Mn3Co3Ga2 in Pmmm, orthorhombic | r2SCAN | D(EF) 0.53 per eV per atom
LiCuCO3 in P21/c, monoclinic, H interstitial defect, under the most favorable growth conditions for the defect | r²SCAN with HSE06 band edges | midgap formation energy 1.50 eV
Au7ZnAl2 in I4/mmm | r2SCAN | abs(CQ) for Al 2.20 MHz | highest nuclear quadrupole resonance frequency of aluminum 0.661 MHz
Ca3EuN2I2 in Pm, monoclinic | r2SCAN | hole mass along the b-axis 20 m_0
KCoPO4·H2O in Pc, monoclinic | HSE06 | calculated VBM–CBM gap 4.85 eV
ZrS3/WSi2N4 vdW heterojunction | r²SCAN+rVV10 | binding energy between the layers 19.39 meV Å⁻² | d_interlayer 3.301 Å | potential step due to the interface dipole 0.106 eV
Dy3SbO3 in C2/m, monoclinic | r2SCAN (remark: 4f levels left out) | calculated Eg (direct) 1.19 eV | calculated energy gap including spin-orbit interaction 0.66 eV | calculated minimum direct band gap with spin-orbit coupling 1.18 eV
trigonal K2GeF6, F-site O | r²SCAN with HSE06 band edges | (+1/0) CTL above the VBM 1.84 eV | (+1/0) CTL below the CBM 6.90 eV | (0/-1) CTL above the VBM 4.80 eV | (0/-1) CTL below the CBM 3.94 eV
RaBiO(BO3) in Pnma, orthorhombic | r2SCAN | energy above the hull (EAH) 0.0 meV/atom | cohesive energy Ec 5.40 eV atom⁻¹ | crystal density 7.35 g/cc | formation energy with SOC -2.303 eV atom⁻¹
Pd3BiSb2 in Cmcm, orthorhombic | r2SCAN | N(EF) including spin-orbit coupling 0.45 per eV per atom
CsYHgSe3 in Cmcm, orthorhombic, r2SCAN+rVV10 optimized structure | evGW0 | calculated VBM–CBM gap 2.97 eV; vs measured: band gap 2.54 eV (orthorhombic, single crystal, (001) face, measured on (001) crystal face)
Mg5Ag6Ga in Immm, orthorhombic | r2SCAN | unscreened Drude plasma energy 7.21 eV | unscreened plasma energy (minimum over polarisation directions) 6.95 eV | lowest-energy plasmon 8.70 eV | −Re(ε)/Im(ε) at a wavelength of 633 nm 0.53 | solar absorptance at zero transmittance 22 % | T_vis of a 10 nm film 18 %
delta-K3AlF6 | HSE06 | calculated VBM–CBM gap 8.84 eV
HoIr2 in Fd-3m | B3LYP | average volume per atom 18.2 Å³ per atom; vs measured: volume 17.60 Å³/atom (diffraction)
PtAg3 in Pm-3m, cubic, (311)-oriented surface, 3.6 Å slab | HSE03 (remark: doubtful: it includes the strain energy of another functional's geometry) | specific surface energy 1.14 J/m²
La2AlInO6 in R-3, on the lattice of La2ScAlO6 | G0W0+BSE (remark: doubtful) | binding energy of the first direct exciton 0.578 eV | lowest bright exciton energy 6.187 eV | absorption edge at α = 10 μm⁻¹ 6.027 eV | optical reflectance for 589 nm light 12.62 % | index of refraction at 589 nm 2.102
CdBr2/PdSe2 vdW heterojunction | r²SCAN+rVV10 | binding energy between the layers 10.8 meV Å⁻² | d_interlayer 3.40 Å | potential step due to the interface dipole -0.0855 eV
Y4Rh2IrGa in P4/mmm, tetragonal | r2SCAN | nearest-neighbour Y–Ir distance 2.96 Å | nearest-neighbour Y–Rh distance 2.96 Å | nearest-neighbour Y–Ga distance 3.03 Å
ordered MgSe0.25Te0.75 in P-4m2, tetragonal | LDA | E_form -0.90 eV atom⁻¹
hexagonal LuFeO3 in P63cm, hexagonal | r²SCAN+U | energy above the hull (EAH) 0.0 meV/atom | crystal density 7.69 g/cc; vs measured: LuFeO3 (Pnma): density 8.46 g/cm³ (single crystal, X-ray density, X-ray diffraction)
Rb2WO4 in C2/m, monoclinic | r2SCAN | hole effective mass along a direction 20° from [101] 4.6 m_0 | hole effective mass along a direction 9° from [10−1] 6.7 m_0 | hole mass along the b-axis 11 m_0
rock-salt ScAs | r2SCAN | ε2^inter(3 eV) 12 | ε2^inter(5 eV) 8.2
LiGa4I5 in I4, tetragonal | HSE06 | calculated VBM–CBM gap 2.23 eV
BaCaZnP2 in Cmc21, orthorhombic, Ba-site K, under the most favorable growth conditions for the defect | r²SCAN+rVV10 with HSE06 band edges | defect formation energy at the valence band maximum (q = 0) 0.65 eV | defect formation energy at the valence band maximum (q = -1) 0.67 eV
AcGaO3 in Pm-3m, cubic | r2SCAN | electron effective mass m* 0.28 m_0
titanite (CaTiSiO5) in C2/c, monoclinic | r2SCAN | abs(CQ) for Ti 53.3 MHz | highest nuclear quadrupole resonance frequency of titanium 11.3 MHz | electric field gradient Vzz at Si 0.71 ×10²¹ V/m² | electric field gradient asymmetry η at the silicon nucleus 0.97
C20H8CoN6S8 in P-1 | r²SCAN+rVV10 | electric field gradient Vzz at Co 7.00 ×10²¹ V/m² | electric field gradient asymmetry η at the cobalt nucleus 0.76 | abs(CQ) for Co 71.1 MHz | highest nuclear quadrupole resonance frequency of cobalt 14.3 MHz
YPt2Sn in P63/mmc, hexagonal | r2SCAN | resistivity ρ at 300 K 17.0 μΩ-cm
Ba3W2O9 in R-3c, neutral W vacancy, W-rich | r2SCAN | net moment change 0.0 μB
ZnTa3B8 in P6/mmm, on the lattice of MgTa3B8 | r2SCAN | average nearest-neighbour interatomic distance 1.995 Å | ⟨d⟩ from the Zn site to its 12 NNs 2.523 Å
TiFe14Ga in Cmmm, orthorhombic | r2SCAN | abs(CQ) for Ga 7.12 MHz | highest nuclear quadrupole resonance frequency of gallium 3.84 MHz
Fe3Co5 in Im-3m | r2SCAN | partial DOS of Fe 3d states at EF per eV and Fe atom 0.44 | partial DOS of Co 3d states at EF per eV and Co atom 0.50